Computed values

Formula	Symmetry	System	experiment	Method	Remark	Result
1T-MnSe2	P-3m1	-	-	r2SCAN+rVV10	-	R(450 nm) 45 %; R(550 nm) 45 %; R(633 nm) 43 %; R(650 nm) 43 %
BaBSe3	P1, no. 1	in the unit cell of BaBS3	-	PBEsol	-	calculated band-gap energy 1.01 eV
tantalum nickel phosphide Ta4NiP	I422, no. 97	-	-	r²SCAN	-	occupation n_5d per Ta atom 4.1; occupied Ta 5d band center relative to the Fermi level -2.56 eV; occupation n_3d per Ni atom 8.7; occupied Ni 3d band center relative to the Fermi level -2.85 eV; occupation n_3p per P atom 3.6; occupied P 3p band center relative to the Fermi level -5.67 eV
lanthanum nickel germanide La4Ni3Ge	Pmm2, no. 25	-	-	r²SCAN	-	absorptive part of the interband relative permittivity at 3 eV 14; absorptive part of the interband relative permittivity at 5 eV 7.1
Ti-Ni-Zn compound Ti2Ni3Zn	P4/mmm, no. 123	-	-	r²SCAN	-	bare Drude plasma energy 3.86 eV; lowest principal unscreened plasma frequency 3.60 eV; position of the lowest plasmon resonance 14.53 eV; α_s (opaque sample) 44 %; light transmittance τ_v of a 10 nm layer 27 %; spectral width of the indefinite-permittivity range 0.00 eV
tantalum nickel germanide TaNiGe	Pnma, no. 62	-	-	r²SCAN	-	mean interband contribution to Im ε between 800 and 2500 nm 30.1; average C_abs/V of a small sphere in water (λ = 700–1350 nm) 5.3 μm² per μm³; average C_abs/V of a small sphere in water (λ = 400–700 nm) 11.8 μm² per μm³
Zr-Co-Ni compound Zr2Co3Ni4	Fmmm, no. 69	-	-	r²SCAN	-	occupation n_4d per Zr atom 3.2; occupied Zr 4d band center relative to the Fermi level -2.65 eV; occupation n_3d per Co atom 7.8; occupied Co 3d band center relative to the Fermi level -2.64 eV; occupation n_3d per Ni atom 8.8; occupied Ni 3d band center relative to the Fermi level -1.85 eV
sodium lanthanum copper antimonide NaLa16Cu15Sb32	I-42m, no. 121	-	-	r2SCAN+rVV10	-	elastic shear modulus 31 GPa; Young's modulus 82 GPa
La4N2Te2Se	C2/m, no. 12	valence-band holes	-	r2SCAN+SOC	The undoped crystal's own electrons and holes change the coefficient by 10 μV/K or more up to 10¹⁸ per cm³ at 900 K, and the second set's often at heavier doping and lower temperature too. Those values hang on the gap, and on giving electrons and holes the same relaxation time. r2SCAN usually makes a gap too narrow. HSE06 gives these bands a gap of 1.21 eV	thermopower at 600 K for a doping level of 1e+18 cm⁻³ 587 μV/K; thermopower at 600 K for a doping level of 1e+19 cm⁻³ 392 μV/K; thermopower at 600 K for a doping level of 1e+20 cm⁻³ 211 μV/K; thermopower at 600 K for a doping level of 1e+21 cm⁻³ 80 μV/K
Zr-Co-Rh compound Zr2CoRh	Pmn21, no. 31	-	-	r2SCAN+SOC	-	orbital magnetic moment of cobalt with spins along the b axis 0.039 Bohr magnetons; orbital magnetic moment of rhodium with spins along the b axis 0.000 Bohr magnetons; local orbital moment on Rh for spin quantisation along the c axis 0.003 Bohr magnetons
tin silicide SnSi2	I41/amd, no. 141	(110) in-plane biaxial strain of +1.6%	-	PET-MAD-S 1.6 (machine-learned potential)	-	strain energy 4.080 meV atom⁻¹; mean biaxial stress (tension positive) 1.625 GPa
protoamphibole Mg7Si8O22F2	-	-	-	r²SCAN	-	volume 11.3 A^3/atom
MnHfBr6	P-31c	at 300 K	-	r2SCAN+U+rVV10	-	frequency at which the normalised accumulated lattice thermal conductivity reaches 50% 26 1/cm; frequency at which the normalised accumulated lattice thermal conductivity reaches 90% 53 1/cm
magnesium silver antimonide MgAg2Sb	P4/mmm, no. 123	-	-	r²SCAN	-	electric field gradient V_zz at Sb 18.0 ×10²¹ V/m²; η_Q(Sb) 0.00; magnitude of C_Q(Sb) 237 MHz; highest ν_NQR(Sb) 71.1 MHz
tantalum ruthenium germanide TaRu3Ge2	P4/mmm, no. 123	ε_[001] = -0.8%, uniaxial	-	PBEsol	doubtful	strain energy 0.642 meV atom⁻¹
zinc-blende MnTe	-	-	MnTe (P63/mmc): cohesive energy = 585 kJ/mol (heats of formation); MnTe (hexagonal, P63/mmc): density = 6 g/cm³ (298 K)	r²SCAN	-	density 4.83 g cm⁻³; energy relative to competing phases 21 meV atom⁻¹; cohesive energy 3.34 eV/atom
barium zinc tin sulfide BaZnSnS4	Fdd2, no. 43	antisite zinc on the tin sublattice (Zn_{Sn}), Wyckoff site 16b, x = 0.07, y = 0.38, z = 0.29, growth conditions minimizing the defect formation energy	-	r2SCAN+rVV10 with HSE06 band edges	further charges may be stable	E_form (E_F at midgap) 1.50 eV
magnesium mercury zinc selenide Mg2HgZnSe4	I-42m, no. 121	hydrogen in an interstitial position (H_{i}), Δμ at the growth limit of lowest defect ΔH_f	-	r2SCAN+rVV10 with HSE06 band edges	-	ΔE_f(q = +1) with the Fermi energy at the VBM 0.24 eV; ΔE_f(q = -1) with the Fermi energy at the VBM 3.75 eV
infinite-layer SrCuO2	-	3d core orbital of strontium, reference: strontium, in space group 225	-	r²SCAN	-	Fermi-level-referenced binding energy (BE) 131.26 eV; core-level binding energy shift -2.94 eV; initial-state contribution to the core-level shift -4.13 eV; final-state part of the XPS binding energy shift 1.19 eV
lithium actinium iron oxide LiAc3Fe2O9	P-3m1, no. 164	-	-	r2SCAN+U	-	average Bader charge of Li 0.90 e; average Bader charge of Fe 1.91 e; average Bader charge of Ac 2.30 e; average Bader charge of O -1.29 e
C8H5NO8U	C2/c, no. 15	-	-	r2SCAN+rVV10	-	stiffness matrix element C11 41.3 GPa; stiffness matrix element C12 19.1 GPa; stiffness matrix element C13 27.5 GPa; stiffness matrix element C22 133 GPa; stiffness matrix element C23 20.1 GPa; stiffness matrix element C33 46.3 GPa
Cu2HgCl2Br2	C2, no. 5	-	-	GFN1-xTB (tight binding)	-	bulk modulus B_0 15 GPa
Pd-Pt-Ga compound Pd3Pt2Ga2	C2/m, no. 12	-	-	r²SCAN	-	electric field gradient V_zz at Ga 3.61 ×10²¹ V/m²; η_Q(Ga) 0.05; magnitude of C_Q(Ga) 14.9 MHz; highest ν_NQR(Ga) 7.47 MHz
Mg7InSn2	I4/mmm	-	-	r²SCAN	-	bare Drude plasma energy 3.44 eV; lowest principal unscreened plasma frequency 2.38 eV; position of the lowest plasmon resonance 11.87 eV; α_s (opaque sample) 41 %; light transmittance τ_v of a 10 nm layer 9 %; spectral width of the indefinite-permittivity range 0.00 eV
Sr10FeRu4O20	I4/m	-	-	r2SCAN+U	-	u_rms,∥c(O, 298 K) 0.093 Å; root mean square atomic displacement (O, ⊥ c, 298 K) 0.096 Å
SrLaZnGa	F-43m	-	-	r²SCAN	-	bulk modulus B_0 43 GPa
zinc manganese sulfide Zn2MnS3	Cc, no. 9	-	-	r²SCAN	-	electric field gradient V_zz at Mn 0.35 ×10²¹ V/m²; η_Q(Mn) 0.63; magnitude of C_Q(Mn) 2.79 MHz; highest ν_NQR(Mn) 0.785 MHz
Dy5NiPb3	P63/mcm	-	-	r²SCAN	-	absorptive part of the interband relative permittivity at 3 eV 11; absorptive part of the interband relative permittivity at 5 eV 10
strontium manganese oxide Sr5Mn5O13	P4/m, no. 83	-	volume = 12.29 Å³/atom (293 K, diffraction)	r2SCAN+U	-	volume 12.3 A^3/atom
AsO2	P-1, no. 2	-	-	r2SCAN+rVV10	-	average Bader charge of As 2.37 e; average Bader charge of O -1.19 e
NaNpTiO6	P-31c	-	-	r²SCAN	-	electric field gradient V_zz at Na 0.005 ×10²¹ V/m²; η_Q(Na) 0.00; magnitude of C_Q(Na) 0.013 MHz; highest ν_NQR(Na) 0.006 MHz; electric field gradient V_zz at Np 36.2 ×10²¹ V/m²; η_Q(Np) 0.00
Ta3W2Mo	P4/mmm	-	-	r²SCAN	-	R(450 nm) 49 %; R(550 nm) 48 %; R(633 nm) 54 %; R(650 nm) 56 %